DFT results

vdW-DF-cx gives Rh2B (Pnma) a mean density of states in a window of roughly ±0.4 eV centred on EF of 0.757 states/eV per atom.
optB88-vdW+U predicts that YCu2O4 (I4_1/a) has a mean density of states in a window of roughly ±0.4 eV centred on EF of 0.218 states/eV per atom, a spin polarization P close to the Fermi level of 99.78 % and a maximum spin magnetic moment on a single atom of 0.401 μ_B.
r²SCAN predicts that Mn5Fe2Ni7 (P4/mmm) (+1.2% biaxial strain in the (001) plane) has a mean density of states in a window of roughly ±0.4 eV centred on EF of 0.611 states/eV per atom, a spin polarization P close to the Fermi level of -52.28 %, a maximum spin magnetic moment on a single atom of 3.898 μ_B, a strain energy of 1.997 meV/atom and a ⟨σ∥⟩ (tension positive) of 3.189 GPa.
MS1 predicts that Pt5Se6Te4 (P3m1) has a mean density of states in a window of roughly ±0.4 eV centred on EF of 0.311 states/eV per atom.
HSE06 predicts that Ca substituting for vanadium in paramontroseite VO2 (1 in 8) has a mean density of states in a window of roughly ±0.4 eV centred on EF of 0.000 states/eV per atom, a total magnetization of the cell of 5 μ_B and a maximum spin magnetic moment on a single atom of 1.605 μ_B.
HSE06 predicts that Sc3Bi2Se (C2/m) has a mean density of states in a window of roughly ±0.4 eV centred on EF of 0.344 states/eV per atom.
SCAN+rVV10 predicts that As substituting for N in Ba6PdN (R-3) (1 in 4) has a mean density of states in a window of roughly ±0.4 eV centred on EF of 0.948 states/eV per atom.
LDA gives a neutral Bi vacancy in CaBi (P4/mmm) (32-atom cell) a mean density of states in a window of roughly ±0.4 eV centred on EF of 0.402 states/eV per atom.
PBEsol+SOC predicts that FeAu (R-3m) (spins ferromagnetic) has a mean density of states in a window of roughly ±0.4 eV centred on EF of 0.917 states/eV per atom, a maximum spin magnetic moment on a single atom of 2.803 μ_B and a largest magnitude of the atomic orbital moment μL of 0.101 μ_B. Experimentally, FeAu (P4/mmm) has an ordered moment of 2.5 μB (film, for Fe).
PBEsol predicts that AgCuHgGeSe4 (Ama2) (-2.4% uniaxial strain along [100]) has a mean density of states in a window of roughly ±0.4 eV centred on EF of 0.377 states/eV per atom, a strain energy of 1.641 meV/atom and a stress along the uniaxial loading direction (positive for tension) of -0.827 GPa.
optPBE-vdW predicts that a neutral O interstitial in MoPd2 (I4/mmm) (27-atom cell) has a mean density of states in a window of roughly ±0.4 eV centred on EF of 0.784 states/eV per atom.
PBEsol predicts that Si6C (I-4m2) has a mean density of states in a window of roughly ±0.4 eV centred on EF of 0.063 states/eV per atom.
HSE06 predicts that Sb substituting for Se (site 4 of 4) in TiSnPt2Se8 (P-1) (1 in 16) has a mean density of states in a window of roughly ±0.4 eV centred on EF of 0.180 states/eV per atom.
vdW-DF3-opt2 gives a neutral In interstitial in MgLa2InN (P4/mmm) (30-atom cell) a mean density of states in a window of roughly ±0.4 eV centred on EF of 0.477 states/eV per atom.
PBEsol predicts that a neutral Ga vacancy defect (next to 7 Ga, 6 Ni and 1 Sc) in ScNi5Ga7 (C2) (26-atom cell) (remark: doubtful: the average over energy may be far from the value at the Fermi level itself, and can even change the other way) has a mean density of states in a window of roughly ±0.4 eV centred on EF of 0.461 states/eV per atom.
r2SCAN+rVV10+SOC predicts that ZrTaSi (P4/nmm) has a mean density of states in a window of roughly ±0.4 eV centred on EF of 0.411 states/eV per atom.